| Crystal | Space group | System | measured | Method | Remark | Result |
|---|---|---|---|---|---|---|
| CoMnP2O7 | P1 | - | - | r²SCAN+U and HSE06 | signs depend on the cell's orientation | piezoelectric modulus d11 1.0 pC/N; piezoelectric modulus d12 -6.5 pC/N; piezoelectric modulus d13 7.0 pC/N; piezoelectric modulus d14 -2.3 pC/N; piezoelectric modulus d15 -2.3 pC/N; piezoelectric modulus d16 -3.4 pC/N |
| LiGeBO4 | I-4 | antisite germanium on the lithium sublattice | - | r²SCAN with HSE06 band edges | further charges may be stable | ZPL energy for electron capture by the +3 charge state 4.52 eV; relaxation energy E_rel (electron capture, initial charge +3) 1.37 eV; ⟨ħω⟩ (e⁻ capture, initial q = +3) 73 meV; lower-bound Huang-Rhys factor for capture of an electron by the defect with charge +3 18.6; classical electron capture barrier ΔEb (initial charge +3) 1.81 eV; emission peak energy for radiative electron capture in charge state +3 3.15 eV |
| DySBr | Pmmn | - | - | r²SCAN+rVV10 | - | highest lattice vibrational frequency 346 1/cm; maximum longitudinal phonon frequency at the Gamma point 346 1/cm; average phonon frequency ⟨ω⟩ 151 1/cm; Debye temperature from the mean phonon frequency 290 K; widest gap in the phonon density of states 0 1/cm; phonon zero-point energy EZP 28.1 meV per atom |
| film of titanium trialuminide (101) [I4/mmm] on divanadium carbide (110) [Pbcn] | - | - | - | r²SCAN+rVV10 | - | interface separation energy 4.91 J m-2; shortest interatomic distance across the interface 2.46 angstrom; Φ(TiAl3) − Φ(V2C) 0.66 eV |
| C6H16B10 | P-1 | - | volume 9.52 Å³/atom (296 K, diffraction) | r²SCAN+rVV10 | - | average volume per atom 8.8 A^3/atom |
| lanthanum iron gallium oxide La4FeGa3O12 | P-1 | - | - | r²SCAN+U | - | average iron spin moment with its induced spin polarisation included 5 Bohr magnetons |
| SrTaP2O8 | C2/m | under biaxial strain of +2% in the (001) plane, other dimensions fixed | - | PBEsol | - | lowest ω_opt(Γ) (< 0 if imaginary) 40.19 1/cm |
| CaMg3GeN4 | Cm | germanium vacancy, at the chemical potentials of the host's decomposition phases | - | r²SCAN with HSE06 band edges | - | formation energy (charge +2, Fermi level at VBM) 2.24 eV; formation energy (charge +1, Fermi level at VBM) 3.22 eV; formation energy (charge 0, Fermi level at VBM) 4.13 eV; formation energy (charge -1, Fermi level at VBM) 6.20 eV; formation energy (charge -3, Fermi level at VBM) 9.14 eV; formation energy (charge -4, Fermi level at VBM) 11.33 eV |
| mercury titanium nitride HgTi3N2 | P6_3/mmc | - | - | PBEsol+DMFT at 600 K, paramagnetic | - | m*/m_band (DMFT) 1.19; linear specific-heat coefficient γ (DMFT, per f.u.) 4.8 mJ/(mol K²); DMFT instantaneous local magnetic moment 1.54 Bohr magnetons; long-time local moment from DMFT 0.08 Bohr magnetons; DMFT gap in the paramagnetic phase 0.0 eV |
| chalcopyrite AgAlSe2 | I-42d | aluminum vacancy, under the most favorable growth conditions for the defect | - | r²SCAN with HSE06 band edges | - | formation energy (charge +2, Fermi level at VBM) 1.71 eV; formation energy (charge -2, Fermi level at VBM) 4.20 eV; formation energy (charge -3, Fermi level at VBM) 5.92 eV |
| strontium bismuth niobium oxide Sr2BiNbO6 | P4mm | - | - | r2SCAN | - | strontium electric field gradient (Vzz) 5.53 ×10²¹ V/m²; EFG asymmetry (Sr) 0.20; Sr quadrupolar coupling magnitude 40.8 MHz; frequency of the uppermost Sr NQR line 6.77 MHz; bismuth electric field gradient (Vzz) -35.0 ×10²¹ V/m²; EFG asymmetry (Bi) 0.00 |
| alpha-AgGaO2 | R-3m | oxygen vacancy | - | r²SCAN with HSE06 band edges | further charges may be stable | FWHM at 300 K of the luminescence from electron capture by a centre of charge +2 0.34 eV |
| cerium bromide CeBr8 | C2/c | - | - | r²SCAN+rVV10 | - | Ce 5d orbital occupancy per atom 2.0; Ce 4f orbital occupancy per atom 1.0; DOS-weighted average of E − E_VBM over occupied Ce 4f states -1.47 eV; Br 4p orbital occupancy per atom 5.1; DOS-weighted average of E − E_VBM over occupied Br 4p states -1.99 eV |
| sodium palladium hydride Na2PdH6 | Fm-3m | (111) slab, 8.3 Å thick film | - | HSE06 | - | surface energy per unit area 0.17 J m-2 |
| intermetallic Ga5Sn4 | I4/mmm | - | - | r2SCAN | - | Fermi-level DOS projected onto Ga 4s orbitals (per eV per Ga atom) 0.11; Fermi-level DOS projected onto Ga 4p orbitals (per eV per Ga atom) 0.25; Fermi-level DOS projected onto Sn 5s orbitals (per eV per Sn atom) 0.084; Fermi-level DOS projected onto Sn 5p orbitals (per eV per Sn atom) 0.35 |
| Rb3TlI4 | I4/mmm | - | - | r²SCAN+rVV10 | - | mean Bader basin volume V_Bader of Rb 30.2 Å³; mean Bader basin volume V_Bader of Tl 36.2 Å³; mean Bader basin volume V_Bader of I 60.9 Å³ |
| tantalum germanide Ta4Ge | P1 | - | - | r2SCAN | - | average volume per atom 17.5 A^3/atom |
| intermetallic CaAu4Pt2 | I4/mmm | - | - | PBEsol | - | density of states within about 0.2 eV of the Fermi energy 0.406 states/eV per atom |
| intermetallic MgNbCo2 | P4/mmm | - | - | r2SCAN | - | σ_abs/V for a small spherical nanoparticle in water at λ = 400–700 nm 10 μm²/μm³; σ_abs/V for a small spherical nanoparticle in water at λ = 700–1350 nm 4.6 μm²/μm³ |
| nickel vanadium selenide NiVSe4 | Cm | - | - | r²SCAN+SOC | - | V orbital moment for magnetization along the b axis -0.029 Bohr magnetons |
| BaGd2PdO5 | P4/mbm | at 600 K | - | r2SCAN | - | phonon frequency below which 50% of the heat is carried 63 1/cm; phonon frequency below which 90% of the heat is carried 360 1/cm |
| magnesium niobium boride MgNb2B6 | P6/mmm | - | - | r2SCAN | - | distance between nearest boron atoms 1.77 angstrom; NN Mg–B separation 2.44 angstrom; NN Nb–B separation 2.45 angstrom |
| Ba3Fe2TiO9 | P63mc | at 300 K | - | r²SCAN+U | - | phonon thermal conductivity in the a direction inside one 100 nm grain 2.5 W m⁻¹ K⁻¹; κL ∥ b (within one 100 nm grain) 2.5 W m⁻¹ K⁻¹; c-axis κph within one 100 nm crystallite 2.7 W m⁻¹ K⁻¹ |
| barium aluminum nitride Ba3AlN3 | P6_3/m | - | - | r2SCAN | - | specific isochoric heat capacity cv at T = 298 K 0.309 J g⁻¹ K⁻¹ |
| Sr3CaV4O12 | Cm | - | - | r²SCAN+U | - | average volume per atom 11.3 A^3/atom |
| magnesium silver indium sulfide Mg2AgInS4 | Cm | (010) slab, 8.1 Å thick film | - | PBEsol | - | calculated E_gap 1.52 eV |
| RbIr4GaAl2Ge | I4mm | - | - | r²SCAN+rVV10 | - | shear modulus 61 GPa; Young modulus 133 GPa |
| CuBS2 | P21 | - | - | r2SCAN | signs depend on the cell's orientation | electro-optical coefficient r52 1.67 pm/V; electro-optical coefficient r41 1.11 pm/V |
| bismuth copper oxide BiCuO2 | P2_1/m | - | - | r²SCAN+rVV10 and r²SCAN | - | mean polar LO phonon energy 37 meV |
| niobium titanium molybdenum silicide NbTiMo2Si4 | Pm | - | - | PET-MAD-S 1.6 (machine-learned potential) | doubtful: it relaxed to a cell whose proportions differ from the given one's by over 8% | lowest ω_opt(Γ) (< 0 if imaginary) 174.4 1/cm |
| NdTeCl | P4/nmm | - | - | r²SCAN+rVV10 shifted to the HSE06 gap | 4f levels left out | calculated absorption threshold measured from the band-gap energy 0.34 eV; direct absorption onset at α = 10 μm⁻¹ 2.71 eV; direct absorption coefficient at 589 nm 2.7 per μm; ideal solar conversion efficiency of a 0.5 micron thick PV cell without phonon-assisted absorption 23.1 % |
| Hg2GeTe4 | I-4 | -3% biaxial strain in the (100) plane | - | PBEsol | - | average volume per atom 31.0 A^3/atom |